DFT results

Compound, Symmetry, System, Functional, Remark, Result, expt.
CaVAsO6, P-31c, -, HSE06, -, theoretical least direct gap 3.15 eV; theoretical band gap with spin-orbit coupling 3.11 eV, -
CsNaPdAs2, #63, -, HSE06, -, theoretical least direct gap 1.43 eV; theoretical band gap with spin-orbit coupling 1.35 eV, -
Pr6MoO12, #148, -, HSE06, 4f levels left out, theoretical least direct gap 3.56 eV, -
LiV(HPO4)2, P21212, -, HSE06, -, theoretical least direct gap 3.09 eV, -
Tl2CoNp3O12, #12, -, HSE06, -, theoretical least direct gap 2.70 eV, -
Ta2O5, #12, -, HSE06, -, theoretical least direct gap 4.88 eV; theoretical band gap with spin-orbit coupling 4.69 eV; theoretical least direct gap with spin-orbit coupling 4.85 eV, "Ta2O5 (Amm2): band gap 4.0 eV (powder, diffuse reflectance); Ta2O5 (phase not stated): band gap 3.9 eV"
CdMoTeO6, P-421m, on the r2SCAN+rVV10 structure, HSE06, -, theoretical least direct gap 4.41 eV, band gap 3.59 eV (tetragonal)
Ga2Sn2S5, #33, with r2SCAN cell and atomic positions, HISS, -, theoretical least direct gap 2.64 eV, -
AgHgPO4, #43, -, HSE06, -, theoretical least direct gap 2.15 eV; theoretical band gap with spin-orbit coupling 1.85 eV; theoretical least direct gap with spin-orbit coupling 2.13 eV, -
MnSnF4, #109, -, HSE06, -, theoretical least direct gap 4.72 eV; theoretical band gap with spin-orbit coupling 4.54 eV, -
K2CrSnBr6, #14, -, r²SCAN+U+rVV10, -, theoretical least direct gap 0.53 eV; theoretical band gap with spin-orbit coupling 0.31 eV, -
Nd2Cu2O5, #55, -, HSE06, 4f levels left out, theoretical least direct gap 3.35 eV, -
Cs3TbBi2Te6, #12, -, r²SCAN+rVV10, 4f levels left out, theoretical least direct gap 2.10 eV, -
Rb2TlNbCl6, #87, -, HSE06, -, theoretical least direct gap 1.75 eV, -
TeBrO3F5, #14, -, HSE06, -, theoretical least direct gap 4.33 eV, -
(H3O)SbBr6·2H2O, #14, -, r²SCAN+rVV10, -, theoretical least direct gap 1.30 eV; theoretical band gap with spin-orbit coupling 1.28 eV, -